Laboratory data

Researchers measured Pr (β, fcc, Fm-3m, 4 atoms per cell, 298 K) and found that its unit cell volume is 137.5 Å³, or 34.37 Å³ per atom.

Researchers measured Ge (diamond, Fd-3m, 8 atoms per cell, 298 K) and found that its unit cell volume is 181.1 Å³, or 22.64 Å³ per atom.

When Cu4Sn7S16 (rhombohedral, R-3m, hexagonal axes, Z = 3, polycrystal, sealed-tube synthesis, spark plasma sintered at 700 C) is measured, the unit cell volume is 1692 Å³, or 20.88 Å³ per atom.

When Li2MnO3 (C2/m, Z = 4, diffraction) is measured, the unit cell volume is 199.8 Å³, or 8.32 Å³ per atom.

Researchers measured Rb3Bi (Na3As type, P63/mmc, 8 atoms per cell, phase stable below 503 K) and found that its unit cell volume is 409.1 Å³, or 51.13 Å³ per atom.

Researchers measured CuFe2O4 (alloy, Fd-3m, 56 atoms per cell) and found that its unit cell volume is 588.5 Å³, or 10.51 Å³ per atom.

When NbNO (P21/c, Z = 4, diffraction) is measured, the unit cell volume is 127.8 Å³, or 10.65 Å³ per atom.

Researchers measured Ba3YbB3O9 (P63cm, 96 atoms per cell, diffraction) and found that its unit cell volume is 1330 Å³, or 13.85 Å³ per atom.

When PbCO3 (Pnma, Z = 4, diffraction) is measured, the unit cell volume is 268.9 Å³, or 13.44 Å³ per atom.

Researchers measured KRb2VF6 (Fm-3m, Z = 4, diffraction) and found that its unit cell volume is 694.3 Å³, or 17.36 Å³ per atom.

When Zn4B6O13 (I-43m, 46 atoms per cell, 260 K, diffraction) is measured, the unit cell volume is 417.7 Å³, or 9.08 Å³ per atom.

When CoSi (cubic, P213, 8 atoms per cell) is measured, the unit cell volume is 86.94 Å³, or 10.87 Å³ per atom.

Researchers measured La6Mg23C (Fm-3m, 120 atoms per cell, 298 K, diffraction) and found that its unit cell volume is 3123 Å³, or 26.03 Å³ per atom.

When CdTi3C (cubic antiperovskite, Pm-3m, Z = 1) is measured, the unit cell volume is 75.66 Å³, or 15.13 Å³ per atom.

When SrRh2As2 (I4/mmm, 10 atoms per cell, single crystal, single-crystal X-ray diffraction) is measured, the unit cell volume is 193.3 Å³, or 19.33 Å³ per atom.

When RhPb2 (I4/mcm, Z = 4, diffraction) is measured, the unit cell volume is 258.9 Å³, or 21.58 Å³ per atom.